DFT results

formula	symmetry	system	method	remark	result	measured
F-43m ZrCoBi(100) on Pbam PbZrO3(001)	-	-	r²SCAN+rVV10	-	work of separation 1.85 J/m²; shortest distance across 1.87 Å; interface dipole 0.47 eV	-
CsLi2CeCl6	R-3, no. 148	-	r²SCAN+U	-	energy above hull 41 meV/atom; density 2.54 g/cm³	-
GdBiO4	P2_1/c, no. 14	absolute temperature 600 K	r²SCAN	-	frequency below which heat is carried in 100 nm grains (50%) 59 cm-1; frequency below which heat is carried in 100 nm grains (90%) 274 cm-1	-
PrP5	P2_1/m, no. 11	-	HSE06	-	undoped Seebeck coefficient with scattering by density of states (300 K) -456 μV/K; undoped Seebeck coefficient with scattering by density of states (600 K) -335 μV/K; undoped Seebeck coefficient with scattering by density of states (900 K) -274 μV/K	-
Mn3Co4Ge	I4/mmm, no. 139	-	r²SCAN, harmonic	-	top of the phonon spectrum by r2SCAN 322 cm⁻¹; lowest phonon among the waves that double the cell (negative if imaginary) by r2SCAN 119 cm⁻¹; ratio of the lowest phonon gap's upper edge to its lower (1 if there is no gap) by r2SCAN 1; harmonic heat capacity per volume at 298 K by r2SCAN 3.251 MJ/(m³·K)	-
Ba3Cu2In9	Immm, no. 71	-	r²SCAN	-	volume 27.5 Å³/atom	-
BaSr2RhO5	Immm, no. 71	-	HSEsol	-	calculated band gap 0.00 eV	-
Mg0.58Al0.34Si0.08O1.25 glass	-	-	a learned potential	-	density 2.858 g/cm³; number density 85.087 atoms/nm³; mean coordination of the cations 4.531	-
Cu2CdHfS4	Fmm2	-	TASK	-	hole mass (harmonic mean over directions) 1.397 m_e	-
In2TiO5	Pnma, no. 62	absolute temperature 600 K	r²SCAN	-	cubic forces at classical thermal displacements percent of harmonic 22; four phonon percent of heat carrying phonons scattering 12; tunnelling percent of conductivity 33	-
B-Ta2O5	-	-1.5% equibiaxial strain in (001)	PBEsol	-	volume 11.7 Å³/atom	unstrained Ta2O5 (Pmmm): volume 12.73 Å³/atom (diffraction)
AgAl3	P-1, no. 2	-	r²SCAN	-	width of hyperbolic range 0.00 eV; mean interband ε2 from 800 to 2500 nm 67	-
chalcopyrite-type ZnSiP2	-	-	r²SCAN	-	electron density of states mass 0.51 m_e; effective density of conduction states at 300 K 9.2e+18 per cm³; distance to the next conduction band 0.24 eV; hole mass 0.46 m_e; hole density of states mass 0.52 m_e; effective density of valence states at 300 K 9.3e+18 per cm³	hole mass 0.4 m_e
pseudobrookite-type Ga2TiO5	-	-	r²SCAN	-	net moment 0.00 μB/atom	-
Hf3Cu4Zn2	C2/m, no. 12	-	r²SCAN	-	volume 15.3 Å³/atom	-
MnCo8	I4/mmm, no. 139	-	r²SCAN	-	absorption of a small sphere in water (400 to 700 nm) 14 μm²/μm³; absorption of a small sphere in water (700 to 1350 nm) 4.4 μm²/μm³	-
Li2CdGeO4	Pmn21	(120) surface	r²SCAN	-	surface energy 0.72 J/m2	-
L10 PdAu	-	-	r²SCAN	-	density 15.53 g/cm³; mean distance to the nearest neighbour 2.835 Å	-
SrLa2Pd4Ge4	Immm	-	r²SCAN	-	elastic constant (C11) 112 GPa; elastic constant (C12) 55.2 GPa; elastic constant (C13) 70.8 GPa; elastic constant (C22) 153 GPa; elastic constant (C23) 87.8 GPa; elastic constant (C33) 161 GPa	-
zircon-type GdVO4	-	-	PBEsol, on the structure from r²SCAN, of the electrons alone, at long wavelengths	-	refractive index in PBEsol 2.113; birefringence in PBEsol 0.216	-
Be4Te3Se	P-4m2, no. 115	-	r²SCAN	-	mean on site force constant (Be) 108 N/m; mean on site force constant (Te) 155 N/m; mean on site force constant (Se) 132 N/m	-
Ho2CuGe6	Amm2, no. 38	-	r²SCAN	-	interband ε2 (3 eV) 16; interband ε2 (5 eV) 8.6	-
(210) PbGa4S4 surface	Pa-3, no. 205	-	r²SCAN	-	surface energy 0.56 J/m2	-
SrLa2YSe4	P2/m, no. 10	-	r²SCAN+rVV10	-	states at the Fermi level 0.48 per eV per atom	-
SrGeS2	Pm, no. 6	-	r²SCAN	-	electron Frohlich coupling 1.27; electron polaron binding 39 meV; electron polaron mass 0.64 m_e; hole Frohlich coupling 1.40; hole polaron binding 42 meV; hole polaron mass 0.80 m_e	-
ZnMo3Se4	P1, no. 1	-	r²SCANh	-	net moment 0.00 μB/atom	-
BaYPuO6	P-31c, no. 163	-	r²SCAN	-	energy above hull 62 meV/atom; cohesive energy 5.97 eV/atom; density 5.93 g/cm³; formation energy with spin-orbit coupling -3.105 eV/atom	-
In4GaN5	Imm2, no. 44	-	r²SCAN+rVV10	doubtful: it includes the strain energy of another functional's geometry	energy of formation -0.22 eV/atom	-
Hf3WSe5Te3	P3m1	-	HSE06	-	density of states within about 0.4 eV of the Fermi level 0.203 states/eV per atom	-
Ba2Mg3Si	R-3m, no. 166	-	HSE06	-	elastic constant C33 53.04 GPa; elastic constant C44 21.62 GPa; Poisson's ratio (Hill average) 0.223; longitudinal speed of sound in a polycrystal 4.045 km/s; transverse speed of sound in a polycrystal 2.416 km/s; elastic Debye temperature 257.4 K	-
Rb3NaCo2Cl8	P-3m1, no. 164	-	r²SCAN+U+rVV10	-	volume 28.6 Å³/atom	-
ε-Bi2O3	Pccn, no. 56	S incorporated on the O sublattice, crystallographic site 8e, x/a = 0.13, y/b = 0.06, z/c = 0.83	DD-RSH-CAM	further charges may be stable	transition level above valence band (0/-2) 3.83 eV; transition level below conduction band (0/-2) 0.12 eV	-